How well do first-principles methods describe siderite (FeCO3) (R-3c)?

### C44
| source | value | notes |
|---|---|---|
| DFT (PBE) | 32.5 GPa | calculated |
| r2SCAN0 | 41.9 GPa | calculated |
| MS2 | 112 GPa | calculated |
| DFT (r2SCAN) | 39.7 GPa | calculated |
| DFT (PBEsol) | 42.8 GPa | calculated |
| r2SCAN+rVV10 | 44 GPa | calculated |
| revTPSS | 42.1 GPa | calculated |
| hybrid DFT (HSE06) | 35.8 GPa | calculated |
| r2SCAN+D4 | 42.5 GPa | calculated |
| B3LYP | 32.4 GPa | calculated |
| PBE0 | 36.4 GPa | calculated |
| HSEsol | 43.5 GPa | calculated |
| DFT (LDA) | 54.9 GPa | calculated |
| AM05 | 43.8 GPa | calculated |
| expt. | 41 GPa | by Brillouin spectroscopy |

### Lattice constant a
| source | value | notes |
|---|---|---|
| hybrid DFT (HSE06) | 4.691 Å | calculated |
| DFT (PBEsol) | 4.674 Å | calculated |
| PBE0 | 4.69 Å | calculated |
| DFT (r2SCAN) | 4.704 Å | calculated |
| optB86b-vdW | 4.688 Å | calculated |
| vdW-DF-cx | 4.676 Å | calculated |
| RPBE | 4.779 Å | calculated |
| rVV10 | 4.725 Å | calculated |
| B3LYP | 4.725 Å | calculated |
| DFT (LDA) | 4.621 Å | calculated |
| DFT (PBE) | 4.717 Å | calculated |
| vdW-DF2 | 4.788 Å | calculated |
| rev-vdW-DF2 | 4.689 Å | calculated |
| r2SCAN+rVV10 | 4.669 Å | calculated |
| expt. | 4.687 Å | diffraction |
| expt. | 4.686 Å | single crystal, single-crystal X-ray diffraction |
| expt. | 4.68 Å | siderite |
| expt. | 4.692 Å | siderite, single crystal, X-ray diffraction |

### Poisson's ratio
| source | value | notes |
|---|---|---|
| DFT (PBEsol) | 0.324 | calculated |
| hybrid DFT (HSE06) | 0.336 | calculated |
| AM05 | 0.334 | calculated |
| LAK | 0.331 | calculated |
| BEEF-vdW | 0.334 | calculated |
| r2SCAN+rVV10 | 0.335 | calculated |
| HSEsol | 0.332 | calculated |
| r2SCAN+U | 0.335 | calculated |
| B3LYP | 0.342 | calculated |
| PBE0 | 0.336 | calculated |
| DFT (LDA) | 0.323 | calculated |
| DFT (r2SCAN) | 0.334 | calculated |
| r2SCAN+D4 | 0.334 | calculated |
| DFT (PBE) | 0.329 | calculated |
| expt. | 0.32 | siderite, isotropic polycrystal average |

### C11
| source | value | notes |
|---|---|---|
| r2SCANh | 233 GPa | calculated |
| PBE0 | 217 GPa | calculated |
| BEEF-vdW | 177 GPa | calculated |
| DFT (r2SCAN) | 227 GPa | calculated |
| HSEsol | 242 GPa | calculated |
| DFT (LDA) | 266 GPa | calculated |
| DFT (PBEsol) | 239 GPa | calculated |
| r2SCAN+rVV10 | 237 GPa | calculated |
| DFT (PBE) | 205 GPa | calculated |
| hybrid DFT (HSE06) | 215 GPa | calculated |
| AM05 | 219 GPa | calculated |
| revTPSS | 221 GPa | calculated |
| r2SCAN0 | 238 GPa | calculated |
| B3LYP | 199 GPa | calculated |
| expt. | 229 GPa | by Brillouin spectroscopy |

### Formation energy
| source | value | notes |
|---|---|---|
| r2SCAN+rVV10 | -1.477 eV/atom | calculated |
| DFT (PBE) | -1.17 eV/atom | calculated |
| hybrid DFT (HSE06) | -1.565 eV/atom | calculated |
| DFT (LDA) | -1.365 eV/atom | calculated |
| DFT (PBEsol) | -1.214 eV/atom | calculated |
| vdW-DF-cx | -1.237 eV/atom | calculated |
| vdW-DF3-opt2 | -1.301 eV/atom | calculated |
| PBE0 | -1.572 eV/atom | calculated |
| revPBE | -1.064 eV/atom | calculated |
| DFT (r2SCAN) | -1.436 eV/atom | calculated |
| rev-vdW-DF2 | -1.274 eV/atom | calculated |
| rVV10 | -1.305 eV/atom | calculated |
| vdW-DF2 | -1.373 eV/atom | calculated |
| BEEF-vdW | -1.223 eV/atom | calculated |
| expt. | -740.6 kJ/mol, or -1.535 eV/atom | formation enthalpy, 298 K |
| expt. | -741 kJ/mol, or -1.54 eV/atom | formation enthalpy, 298 K |
| expt. | -745.6 kJ/mol, or -1.5455 eV/atom | formation enthalpy, siderite, 298.15 K |

### C66
| source | value | notes |
|---|---|---|
| PBE0 | 50.3 GPa | calculated |
| DFT (PBEsol) | 65 GPa | calculated |
| HSEsol | 58.6 GPa | calculated |
| LAK | 52.6 GPa | calculated |
| r2SCANh | 55.1 GPa | calculated |
| DFT (PBE) | 52.8 GPa | calculated |
| BEEF-vdW | 40.3 GPa | calculated |
| DFT (LDA) | 71.6 GPa | calculated |
| revTPSS | 55.2 GPa | calculated |
| AM05 | 53.3 GPa | calculated |
| DFT (r2SCAN) | 53.1 GPa | calculated |
| MS2 | 153 GPa | calculated |
| hybrid DFT (HSE06) | 49.5 GPa | calculated |
| r2SCAN+D4 | 55.2 GPa | calculated |
| expt. | 59 GPa | give or take 3, by Brillouin spectroscopy |